Computed values

Formula & Symmetry & Functional & Result & lab value \\
\hline
tetragonal potassium chromium trifluoride & - & DFT-r2SCAN & calculated lowest direct bandgap 1.50 eV & - \\
Co3MnO4 & Cmmm & r2SCAN+U & calculated lowest direct bandgap 2.28 eV & - \\
Pb3HS3Br & Cm & r2SCAN+rVV10 & calculated lowest direct bandgap 1.44 eV & - \\
LiCuHfSe3 & Cmc21 & DFT-r2SCAN & calculated lowest direct bandgap 0.91 eV & - \\
hexagonal SbI$_3$ (antimony triiodide) & P6$_3$/mmc & DFT-HSE06 & calculated lowest direct bandgap 2.78 eV & SbI3 (R-3): band gap 2.3 eV \\
Ag2BaSiS4 & I-42m & DFT-HSE06 & calculated lowest direct bandgap 2.58 eV & smallest direct gap 2.7 eV (powder, diffuse reflectance) \\
tetragonal Na$_2$BaSnS$_4$ & I-42m & vdW-DF-cx & calculated lowest direct bandgap 2.48 eV & Na2BaSnS4 (tetragonal, I-42d): band gap 3.27 eV (single crystal) \\
elpasolite (dipotassium sodium hexafluoroaluminate) & - & DFT-HSE06 & calculated lowest direct bandgap 9.51 eV & - \\
monoclinic Bi$_2$InS$_4$Cl & C2/m & DFT-HSE06 & calculated lowest direct bandgap 2.52 eV & - \\
monoclinic PbHgI$_4$ & Cm & DFT-HSE06 & calculated lowest direct bandgap 2.37 eV & - \\
K2B2S3O13 & P1 & DFT-HSE06 & calculated lowest direct bandgap 7.61 eV & - \\
tetragonal NaTl$_2$VSe$_4$ & I-42m & DFT-HSE06 & calculated lowest direct bandgap 2.00 eV & - \\
monoclinic Ca$_2$MnTeO$_6$ & P2$_1$/c & DFT-HSE06 & calculated lowest direct bandgap 3.18 eV; mass per unit volume 4.90 g/cm3; energy relative to competing phases 13 meV atom⁻¹ & - \\
cubic NaLi$_2$Sb & Fm-3m & DFT-HSE06 & calculated lowest direct bandgap 2.41 eV; bandgap calculated with spin–orbit coupling (SOC) 1.01 eV & - \\
orthorhombic KSc$_2$F$_7$ & Cmmm & DFT-HSE06 & calculated lowest direct bandgap 8.39 eV & - \\
monoclinic NaCu$_2$InI$_6$ & C2 & DFT-HSE06 & calculated lowest direct bandgap 1.91 eV & - \\
rhombohedral KIF$_6$ (potassium hexafluoroiodate) & R3 & DFT-HSE06 & calculated lowest direct bandgap 6.01 eV & - \\
monoclinic LiPbOCl & C2/m & DFT-HSE06 & calculated lowest direct bandgap 3.74 eV; mass per unit volume 5.32 g/cm3; energy relative to competing phases -2 meV atom⁻¹ & - \\
monoclinic TiNbCl$_8$ & C2 & r2SCAN+rVV10 & calculated lowest direct bandgap 0.95 eV & - \\
LaAg(IO3)4 & Cc & DFT-HSE06 & calculated lowest direct bandgap 4.08 eV & - \\
orthorhombic MgI$_2$ (magnesium iodide) & Pnnm & DFT-HSE06 & calculated lowest direct bandgap 3.58 eV & - \\
orthorhombic Ba$_4$HgZnAs$_4$ & I222 & DFT-HSE06 & calculated lowest direct bandgap 1.17 eV & - \\
orthorhombic NaBaBi & Pnma & DFT-HSE06 & calculated lowest direct bandgap 1.13 eV & - \\
YBr3 & Cmcm & HSE06+D3 & calculated lowest direct bandgap 3.90 eV; mass per unit volume 4.99 g/cm3; energy relative to competing phases -248 meV atom⁻¹ & YBr3 (FeCl3 type, R-3): density 3.95 g/cm³ \\